Calculated properties

| Formula | Symmetry | Case | measured | Method | Remark | ε(0) |
|---|---|---|---|---|---|---|
| SbSeBr | Pnma | - | - | r²SCAN+rVV10 | - | 66.1 |
| GeO4Si | P2 | - | - | GGA-PBEsol | - | 5.5 |
| B2C2Ra | I4/mcm | - | - | r2SCAN meta-GGA | - | 23.1 |
| AlNO4 | P3121 | - | - | GGA-PBEsol | - | 7.9 |
| LiBeP | P4/nmm | - | - | GGA-PBE | - | 15.2 |
| AlF6MgNa | Imma | - | - | r2SCAN meta-GGA | - | 5.4 |
| yttrium(III) fluoride (YF3) | Pm-3m | - | YF3 (Pnma): static permittivity = 15.8 (along c, 295 K, polarized infrared reflectance) | GGA-PBE | - | 6.3 |
| KBe2Br3Cl2 | C2 | - | - | r²SCAN+rVV10 | - | 6.5 |
| half-Heusler FeSbTa | - | +1.5% uniaxial strain along [110] | - | GGA-PBE | - | 37.2 |
| monoclinic diarsenic triselenide | P21/c | - | As2Se3 (amorphous, vitreous): static permittivity = 9.7 (at 36 GHz) | r²SCAN+rVV10 | - | 11.5 |
| SnSiC2 | P-4m2 | +2.4% biaxial strain in the (001) plane, other dimensions held | - | GGA-PBE | - | 13.1 |
| O4SiSn | C2221 | - | - | GGA-PBEsol | - | 5.5 |
| Ruddlesden-Popper Ba2ZrO4 | I4/mmm | - | - | r2SCAN meta-GGA | - | 35.6 |
| Ca2CdAs2 | Cmc21 | - | - | r²SCAN+rVV10 | - | 17.0 |
| WMoS3Se | P3m1 | -4.5% biaxial strain in the (0001) plane | - | PBE+D3(BJ) | - | 13.1 |
| LiRaCl3 | R-3c | - | - | GGA-PBEsol | - | 14.9 |
| PbICl | Pnma | - | - | r²SCAN+rVV10 | - | 71.3 |
| CdSc2Se4 | Fd-3m | - | - | r²SCAN+rVV10 | - | 15.5 |
| NaH | F-43m | - | - | r2SCAN meta-GGA | - | 5.7 |
| AuRhS2 | R-3m | - | - | r2SCAN meta-GGA | - | 12.8 |
| HfS3Se3Zr | Pm | - | - | r²SCAN+rVV10 | - | 12.8 |
| Ge3KO9Ta | P-6c2 | - | - | r2SCAN meta-GGA | - | 9.6 |
| tellurium(IV) oxide (TeO2) | P21/c | - | TeO2 (P41212): static permittivity = 23.4 (single crystal, 298 K) | r²SCAN+rVV10 | - | 10.4 |
| YCuOS | P4/nmm | - | - | r²SCAN+rVV10 | - | 19.0 |
| AlAs3Ga2 | P3m1 | - | - | GGA-PBEsol | doubtful | 15.3 |
| BiTbTe3 | R-3m | - | - | r²SCAN+rVV10 | - | 36.3 |
| LiNbO3-type lithium metatantalate | - | - | static permittivity = 45 (single crystal) | GGA-PBEsol | - | 40.6 |
| BrCs4I3 | Im-3m | at 1.5 GPa | - | GGA-PBE | - | 7.9 |
| ferroelectric lithium metaniobate | R3c | -3% uniaxial strain along [1-100] | unstrained LiNbO3 (R3c): static permittivity = 28 (single crystal, along polar axis) | r2SCAN meta-GGA | - | 32.2 |
| magnesium monosulfide (MgS) | P63mc | - | MgS (rock salt, Fm-3m): static permittivity = 11 | GGA-PBEsol | - | 6.7 |
| AlCaInS4 | I-4 | - | - | r2SCAN meta-GGA | - | 12.3 |
| AgAsK2 | Cmcm | - | - | GGA-PBE | doubtful | 12.7 |